{"compound": "Ca23SnW7PoO48", "space_group": "P-1", "method": "r²SCAN", "volume [Å³ per atom]": 12.9}
{"compound": "ordered Mg0.5Zn0.5Sb2", "space_group": "Pc", "method": "r²SCAN", "volume [Å³ per atom]": 33.5}
{"compound": "L12 NbRu3", "method": "r²SCAN", "volume [Å³ per atom]": 14.5}
{"compound": "Cu5RhBr12", "space_group": "C2/m", "method": "r²SCAN+U+rVV10", "volume [Å³ per atom]": 24.3}
{"compound": "MgPt2", "space_group": "P-62m", "method": "LDA", "volume [Å³ per atom]": 14.8}
{"compound": "YIrFeB2", "space_group": "I-4m2", "method": "HSE06", "volume [Å³ per atom]": 13.4}
{"compound": "Zr2GeO6", "space_group": "P2/c", "method": "r²SCAN", "volume [Å³ per atom]": 10.8}
{"compound": "SbGaSe2Te", "space_group": "R3m", "system": "at a pressure of 8 GPa", "method": "LDA", "volume [Å³ per atom]": 22.0}
{"compound": "Ba3NiO4", "space_group": "R-3c", "system": "uniaxially strained by -1% along [0001]", "method": "PBEsol", "volume [Å³ per atom]": 17.7}
{"compound": "Zn2SiO4-V", "space_group": "Imma", "system": "+1.5% (001) biaxial strain", "method": "rigid-ion Morse (force field)", "volume [Å³ per atom]": 9.7, "lab value": "unstrained Zn2SiO4 (Imma): volume = 9.90 Å³/atom (diffraction)"}
{"compound": "MoTe4Br", "space_group": "P-1", "method": "r²SCAN+rVV10", "volume [Å³ per atom]": 30.5}
{"compound": "Ni3TeO6", "space_group": "R3", "method": "r²SCAN+U", "volume [Å³ per atom]": 10.4, "lab value": "volume = 10.34 Å³/atom (diffraction)"}
{"compound": "Cu3GeO4", "space_group": "C2/m", "method": "r²SCAN+U", "volume [Å³ per atom]": 11.2}
{"compound": "hcp Ti", "method": "vdW-DF-C09", "volume [Å³ per atom]": 16.8, "lab value": "volume = 17.66 Å³/atom (diffraction)"}
{"compound": "NiPd4Au3", "space_group": "I4/mmm", "method": "r²SCAN", "volume [Å³ per atom]": 15.5}
{"compound": "PdAg2", "space_group": "I4/mmm", "method": "r²SCAN+SOC", "volume [Å³ per atom]": 16.4}
{"compound": "K2AuAlCl6", "space_group": "C2", "method": "r²SCAN+rVV10", "volume [Å³ per atom]": 30.1}
{"compound": "PaFe3B", "space_group": "Pm-3m", "method": "r²SCAN", "volume [Å³ per atom]": 12.3}
{"compound": "CuAu-ordered CuGaSe2", "method": "r²SCAN", "volume [Å³ per atom]": 21.8, "lab value": "CuGaSe2 (I-42d): volume = 21.76 Å³/atom (293 K, diffraction)"}
{"compound": "sillimanite (Al2SiO5)", "method": "r²SCAN", "volume [Å³ per atom]": 10.4, "lab value": "volume = 10.35 Å³/atom (diffraction)"}
{"compound": "LiCa2AgCl6", "space_group": "R3", "method": "r²SCAN", "volume [Å³ per atom]": 24.5}
{"compound": "Rh5Pd", "space_group": "P-3m1", "method": "PBEsol", "volume [Å³ per atom]": 13.7}
{"compound": "ScSbO4", "space_group": "P2/c", "method": "r²SCAN", "volume [Å³ per atom]": 11.7}
{"compound": "Zr4Rh4SbAs3", "space_group": "P-43m", "method": "HSE06", "volume [Å³ per atom]": 18.9}
{"compound": "orpiment (As2S3)", "space_group": "P21/c", "method": "vdW-DF2", "volume [Å³ per atom]": 27.7, "lab value": "volume = 23.38 Å³/atom (diffraction)"}
{"compound": "Pu7PBr12", "space_group": "R-3", "method": "r²SCAN+U", "volume [Å³ per atom]": 34.9}
{"compound": "NiPdGe2", "space_group": "Pmn2_1", "method": "r²SCAN", "volume [Å³ per atom]": 14.8}
{"compound": "ordered HgS0.25Te0.75", "space_group": "Cm", "method": "optB88-vdW", "volume [Å³ per atom]": 32.6}
{"compound": "Li3InN2", "space_group": "Ia-3", "method": "r²SCAN", "volume [Å³ per atom]": 10.7}
{"compound": "V4Zn5", "space_group": "I4/mmm", "method": "r²SCAN", "volume [Å³ per atom]": 13.7, "lab value": "volume = 14.22 Å³/atom (diffraction)"}
{"compound": "PdTi4Se8", "space_group": "R-3m", "method": "r²SCAN", "volume [Å³ per atom]": 22.2}
{"compound": "Hg4Zn2Se3Te3", "space_group": "Cm", "method": "Stillinger-Weber (force field)", "volume [Å³ per atom]": 28.8}